Computed values

Within DFT-HSE06, calcite-type GaBO3 is found to have a calculated minimum direct energy gap of 6.24 eV, a density ρ of 4.98 g/cm3 and a decomposition energy ΔE_d (compound minus competing phases) of -11 meV per atom. Within r2SCANh, Nd2TiO2Se3 [C222_1, No. 20] (remark: 4f levels left out) is found to have a calculated minimum direct energy gap of 1.22 eV. Within DFT-HSE06, Zn2NCl [I-42d, No. 122] is found to have a calculated minimum direct energy gap of 3.17 eV. In the lab, Zn2NCl (Pna21) shows a band gap of 3.21 eV. Within DFT-HSE06, BiSn2Se3Br [Cm] is found to have a calculated minimum direct energy gap of 1.02 eV. Within r2SCANh, BaBeGe2S6 [C2, No. 5] is found to have a calculated minimum direct energy gap of 3.15 eV, a density ρ of 3.53 g/cm3 and a decomposition energy ΔE_d (compound minus competing phases) of 89 meV per atom. vacancy-ordered double perovskite Rb2TeCl6 [Fm-3m, No. 225] was studied in DFT-HSE06, where its calculated minimum direct energy gap equals 3.51 eV. Within DFT-r2SCAN, Ba3TiTc2O9 [P4/mmm, No. 123] is found to have a calculated minimum direct energy gap of 1.03 eV. LiYbO2 [C2/m] was studied in DFT-r2SCAN, where its calculated minimum direct energy gap equals 0.70 eV.